{"compound": "FeH₆K₂Li", "space_group": "Fm-3m", "method": "DFT (r2SCAN)", "magnetic moment [μB/atom]": 0.1}
{"compound": "Te₂V", "system": "two-dimensional structure, 2L, θ = 0°, Te-over-hollow registry", "method": "rev-vdW-DF2", "largest spin moment on one atom [μB]": 0.929}
{"compound": "I₉Rb₃W₂", "space_group": "R3m", "method": "r2SCAN+rVV10", "largest atomic moment [μB]": 1.43, "magnetisation [T]": 0.00, "lead of parallel spins over the best other order [meV per magnetic atom]": -168}
{"compound": "GdHS", "space_group": "P6₃/mmc", "method": "DFT (r2SCAN)", "density [g/cm³]": 6.72, "cohesive energy [eV/atom]": 4.85}
{"compound": "AgCsF₄", "space_group": "I4/mcm", "method": "r2SCAN+rVV10", "volume [Å³/atom]": 19}
{"compound": "Ca₃OSn", "space_group": "R-3m", "method": "hybrid DFT (HSE06)", "volume [Å³/atom]": 23, "expt.": "Ca3OSn (Pm-3m): volume = 22.59 Å³/atom (diffraction)"}
{"compound": "GeBi2Sb2Te7", "space_group": "P3m1", "system": "neutral Bi-on-Sb antisite (site 1 of 2), 36-atom cell, from the pure elements", "method": "PET-MAD-S 1.6 (machine-learned potential)", "remark": "doubtful: it includes the strain energy of another functional's geometry", "formation energy [eV]": -0.3}
{"compound": "Cd₃Na₂Te₄", "space_group": "P-43m", "method": "DFT-LDA", "lowest optical phonon at the zone centre (negative if imaginary) [cm⁻¹]": 37.99}
{"compound": "ErMg₂", "space_group": "I4/mmm", "method": "DFT (PBE)", "density [g/cm³]": 4.68, "energy above competing phases [meV/atom]": 23, "states at Fermi level [per eV per atom]": 0.86}
{"compound": "MgZn3O4", "space_group": "Pm-3m", "method": "DFT (PBEsol)", "formation energy [eV/atom]": -1.7}
{"compound": "CdO₂₄Sb₂Sn₉", "space_group": "P2", "method": "DFT (r2SCAN)", "density-of-states mass of the electrons [mₑ]": 0.22, "electron mass in the lightest direction [mₑ]": 0.21, "electron mass in the heaviest direction [mₑ]": 0.23, "electrons' distance to the next band at their edge [eV]": 1.44, "density-of-states mass of the holes [mₑ]": 5.92, "hole mass in the lightest direction [mₑ]": 1.74}
{"compound": "YZnSiN3", "space_group": "Cc", "system": "temperature: 300", "method": "Boltzmann equation in PET-MAD, on a structure that the potential relaxed and DFT didn't", "mean lattice thermal conductivity at 300 K by the Boltzmann equation in a learned potential [W/(m K)]": 8.32, "lattice thermal conductivity in its best direction at 300 K by the Boltzmann equation in a learned potential [W/(m K)]": 10.87, "lattice thermal conductivity in its worst direction at 300 K by the Boltzmann equation in a learned potential [W/(m K)]": 6.02, "ratio of the best direction's lattice thermal conductivity to the worst's at 300 K by the Boltzmann equation in a learned potential": 1.80, "mean lattice thermal conductivity with one isotope of each element at 300 K by the Boltzmann equation in a learned potential [W/(m K)]": 8.42, "mean width of the phonons, as a share of their frequency, at 300 K by the Boltzmann equation in a learned potential [%]": 1.4}
{"compound": "BrCsO₃", "space_group": "R3m", "method": "LAK", "formation energy [eV/atom]": -0.8, "expt.": "formation enthalpy = -374.5 kJ/mol, or -0.7763 eV/atom (single crystal, 298 K)"}
{"compound": "PbSe₂", "space_group": "I4/mcm", "method": "r2SCAN+rVV10", "magnetic moment [μB/atom]": 0.0}
{"compound": "hexagonal ILi", "method": "PET-OMAD-S (machine-learned potential)", "volume [Å³/atom]": 32, "expt.": "ILi (Fm-3m): volume = 27.00 Å³/atom (diffraction)"}
{"compound": "RbNaBi2", "space_group": "P4/mmm", "method": "r2SCAN+rVV10", "density [g/cm³]": 6.94, "energy above competing phases [meV/atom]": 55, "cohesive energy [eV/atom]": 2.14, "states at Fermi level [per eV per atom]": 0.34}
{"compound": "K", "space_group": "Im-3m", "system": "pressure: 4 GPa", "method": "DFT-LDA", "theoretical band gap [eV]": 0.0, "expt.": "K (Im-3m) at ambient pressure: band gap = 0 eV (a metal, no gap)"}
{"compound": "CLi₂N₂", "space_group": "I4/mmm", "system": "-1% uniaxial strain parallel to [001]", "method": "DFT (PBE)", "hole mass (harmonic mean over directions) [m_e]": 1.166, "energy relative to the unstrained cell [meV/atom]": 0.350, "uniaxial stress, positive in tension [GPa]": -0.888}
{"compound": "NaSbS2", "space_group": "Pnma", "method": "DFT (PBE)", "magnetic moment [μB/atom]": 0.0}
{"compound": "As₃Au₂Li₇", "space_group": "P3m1", "system": "spin-unpolarized", "method": "DFT (r2SCAN)", "density [g/cm³]": 6.15, "cohesive energy [eV/atom]": 2.85, "states at Fermi level [per eV per atom]": 0.007}
{"compound": "HIrSc", "space_group": "Pmma", "method": "DFT (r2SCAN)", "magnetic moment [μB/atom]": 0.0}
{"compound": "PbSiO3", "space_group": "Pm-3m", "system": "+0.8% biaxial strain in the (111) plane", "method": "DFT (PBE)", "volume [Å³/atom]": 11, "expt.": "unstrained PbSiO3 (P2/c): volume = 14.93 Å³/atom (diffraction)"}
{"compound": "In₂Pd₃Ti", "space_group": "P-3m1", "method": "DFT (r2SCAN)", "magnetic moment [μB/atom]": 0.0}
{"compound": "Na2C2O5", "space_group": "P21", "method": "DFT (PBEsol)", "density [g/cm³]": 2.35}